DFT results

1. EuMgF4 (Cmc21): r²SCAN+rVV10 (remark: the magnetic order is undecided) largest atomic moment 6.77 μB, magnetisation 1.04 T, lead of parallel spins over the best other order 0.0 meV per magnetic atom
2. MgMn2Ge (Cmcm): r2SCAN magnetic moment 0.00 μB/atom
3. Au3Zn2Sn (P-3m1): r2SCAN magnetic moment 0.00 μB/atom
4. BPS4 (boron thiophosphate) (I-4): PBEsol (remark: without LO-TO splitting) highest zone-center phonon 674 cm-1
5. Bi2IrSe4Cl (C2/m): optB86b-vdW volume 23.9 Å³/atom
6. ScZr (C2/m): PBEsol rise of pressure for each kelvin at fixed volume and 300 K by PBEsol 1.60 MPa/K
7. PbCdSe2 (R-3m): PBEsol lattice constant a 4.156 Å, lattice constant c 20.26 Å, density 7.851 g/cm³, mean distance to the nearest neighbour 2.888 Å
8. ScAlRh2 (P4/mmm): PBEsol density 7.913 g/cm³, mean distance to the nearest neighbour 2.666 Å, mean distance from Rh to its 12 nearest neighbours 2.787 Å, mean distance from Al to its 12 nearest neighbours 2.787 Å
9. B2 rubidium chloride: PBE mean electronic relative permittivity 2.584, long-wavelength refractive index (mean over directions) 1.607, birefringence (extraordinary less ordinary index) 0.000 [lab value: RbCl (phase not stated): electronic permittivity = 2.19 (4 K); RbCl (rocksalt, Fm-3m): refractive index = 1.49 (single crystal)]
10. antifluorite magnesium stannide (Fm-3m), P = 3 GPa: MACE-MPA-0 (machine-learned potential) (remark: without LO-TO splitting) highest zone-center phonon 222 cm-1 [lab value: Mg2Sn (antifluorite, Fm-3m) at ambient pressure: highest zone-centre phonon = 221 cm⁻¹ (ceramic, 300 K, Raman spectroscopy)]
11. Ni6GaSe2 (I4mm): PBEsol density 8.33 g/cm³, states at Fermi level 0.72 per eV per atom
12. layered LiCoO2 (R-3m), at 6 GPa: HSE06 calculated smallest direct gap 4.211 eV